Simulation summary

[DFT-r2SCAN] Sc5ZrRh4 in P4/mmm: shear modulus = 50.0 GPa, modulus of elasticity in tension = 132 GPa, Poisson's ratio = 0.32, density = 6.72 g/cc, bulk modulus −V(∂P/∂V) = 119 GPa, A^U = 0.04
[r2SCAN+rVV10] arsenopyrite-type RuSbTe in P2₁/c: shear modulus = 83 GPa, modulus of elasticity in tension = 203 GPa
[DFT-r2SCAN] tetragonal CaRuCuGe₂ in I-4m2: shear modulus = 46.8 GPa, modulus of elasticity in tension = 121 GPa, Poisson's ratio = 0.29, density = 6.62 g/cc, bulk modulus −V(∂P/∂V) = 98.3 GPa, A^U = 0.30
[DFT-r2SCAN] ZnO in F-43m: shear modulus = 41.0 GPa, modulus of elasticity in tension = 113 GPa, Poisson's ratio = 0.37, density = 5.73 g/cc, bulk modulus −V(∂P/∂V) = 150 GPa, A^U = 2.1; vs experiment: ZnO (P63mc): shear modulus = 45.6 GPa (polycrystal, 298 K), Poisson's ratio = 0.358 (single crystal); ZnO (hexagonal, P63mc): Young's modulus = 122 GPa (293 K, polycrystal average from single-crystal data); ZnO (wurtzite, P63mc): bulk modulus = 142.6 GPa (x-ray diffraction under pressure); ZnO (zincite, P63mc): density = 5.68 g/cm³ (from specific gravity)
[DFT-r2SCAN] tetragonal CaMg₄Au₂ in P4₂/mnm: shear modulus = 21.2 GPa, modulus of elasticity in tension = 56.4 GPa, Poisson's ratio = 0.33, density = 5.75 g/cc, bulk modulus −V(∂P/∂V) = 54.6 GPa, A^U = 2.0
[DFT-r2SCAN] tetragonal MnPd₇Te₂ in I4/mmm: shear modulus = 35.8 GPa, modulus of elasticity in tension = 98.5 GPa, Poisson's ratio = 0.37, density = 9.85 g/cc, bulk modulus −V(∂P/∂V) = 131 GPa, A^U = 1.3
[DFT-r2SCAN] monoclinic TiTa₆W₅ in P2/m: shear modulus = 73 GPa, modulus of elasticity in tension = 198 GPa
[DFT-r2SCAN] tetragonal MgPdPt₄Sb in P4/mmm: shear modulus = 68.6 GPa, modulus of elasticity in tension = 182 GPa, Poisson's ratio = 0.33, density = 14.5 g/cc, bulk modulus −V(∂P/∂V) = 180 GPa, A^U = 0.49
[DFT-r2SCAN] monoclinic NaLaTaMoO₆ in P2₁: shear modulus = 74 GPa, modulus of elasticity in tension = 192 GPa
[DFT-r2SCAN] hexagonal RuBe₂ in P6₃/mmc: shear modulus = 136 GPa, modulus of elasticity in tension = 337 GPa, Poisson's ratio = 0.23, density = 6.97 g/cc, bulk modulus −V(∂P/∂V) = 211 GPa, A^U = 0.00
[DFT-r2SCAN] Cs2S2O3·H2O in C2/m: shear modulus = 8.8 GPa, modulus of elasticity in tension = 22.9 GPa, Poisson's ratio = 0.31, density = 3.57 g/cc, bulk modulus −V(∂P/∂V) = 19.0 GPa, A^U = 1.4
[DFT-r2SCAN] Ca5Au2Bi in I4/mcm: shear modulus = 18.1 GPa, modulus of elasticity in tension = 46.6 GPa, Poisson's ratio = 0.29, density = 5.64 g/cc, bulk modulus −V(∂P/∂V) = 36.5 GPa, A^U = 0.54
[DFT-r2SCAN] tetragonal HgP₂ in P4₃2₁2: shear modulus = 33.1 GPa, modulus of elasticity in tension = 84.7 GPa, Poisson's ratio = 0.28, density = 6.31 g/cc, bulk modulus −V(∂P/∂V) = 64.0 GPa, A^U = 0.26
[DFT-r2SCAN] orthorhombic Ba₂Ag₅GaAl₄ in Amm2: shear modulus = 33.8 GPa, modulus of elasticity in tension = 85.5 GPa, Poisson's ratio = 0.27, density = 6.21 g/cc, bulk modulus −V(∂P/∂V) = 60.7 GPa, A^U = 0.25
[DFT-r2SCAN] orthorhombic yttrium disilicide in Cmmm: shear modulus = 57 GPa, modulus of elasticity in tension = 140 GPa
[DFT-r2SCAN] cubic YbPo in Fm-3m: shear modulus = 26 GPa, modulus of elasticity in tension = 63 GPa